Measured properties

## UCo2 (Fd-3m, Z = 8)
Measured results
unit-cell volume: 342 Å³

## ZnS (β, F-43m, Z = 4, 300 K)
Measured results
unit-cell volume: 158 Å³

## BiF3 (Fm-3m, 16 atoms per cell, diffraction)
Measured results
unit-cell volume: 201 Å³

## TlBSe3 (Cc, 20 atoms per cell, diffraction)
Measured results
unit-cell volume: 480 Å³

## Cr3Ga (A15, Pm-3n, 8 atoms per cell)
Measured results
unit-cell volume: 100 Å³

## TlSe (I4/mcm, 16 atoms per cell)
Measured results
unit-cell volume: 450 Å³

## ZrNBr (Pmmn, Z = 2)
Measured results
unit-cell volume: 128 Å³

## Bi9I2 (P21/m, Z = 2, diffraction)
Measured results
unit-cell volume: 805 Å³

## NaV2O4 (C2/c, 28 atoms per cell, 293 K, diffraction)
Measured results
unit-cell volume: 324 Å³

## YInO3 (P63cm, 30 atoms per cell, diffraction)
Measured results
unit-cell volume: 416 Å³

## Th2Zn (C16, I4/mcm, Z = 4)
Measured results
unit-cell volume: 328 Å³

## Sb2Te3 (R-3m, hexagonal axes, Z = 3)
Measured results
unit-cell volume: 479 Å³

## MgCo2O4 (spinel, Fd-3m, Z = 8)
Measured results
unit-cell volume: 533 Å³

## Cs2WS4 (Pnma, 28 atoms per cell, 170 K, diffraction)
Measured results
unit-cell volume: 930 Å³

## CCl3 (Pnma, 32 atoms per cell, 10 K, diffraction)
Measured results
unit-cell volume: 704 Å³

## Sn2OF2 (C2/m, Z = 4, diffraction)
Measured results
unit-cell volume: 377 Å³

## YbMgSn (P-62m, Z = 3, powder X-ray diffraction)
Measured results
unit-cell volume: 238 Å³

## GaSe (hexagonal, P63/mmc, Z = 4)
Measured results
unit-cell volume: 195 Å³

## CsF (rock-salt, Fm-3m, 8 atoms per cell)
Measured results
unit-cell volume: 219 Å³

## MnO2 (rutile, P42/mnm, 6 atoms per cell)
Measured results
unit-cell volume: 56 Å³

## Tl (bcc, Im-3m, 2 atoms per cell, high-temperature phase, above 230 C)
Measured results
unit-cell volume: 58 Å³

## BaZnF4 (Cmc21, 24 atoms per cell, 150 K, diffraction)
Measured results
unit-cell volume: 356 Å³

## NiIr2S4 (Fd-3m, 56 atoms per cell, 295 K, powder X-ray diffraction)
Measured results
unit-cell volume: 928 Å³

## HoSe (NaCl type, Fm-3m, 8 atoms per cell)
Measured results
unit-cell volume: 183 Å³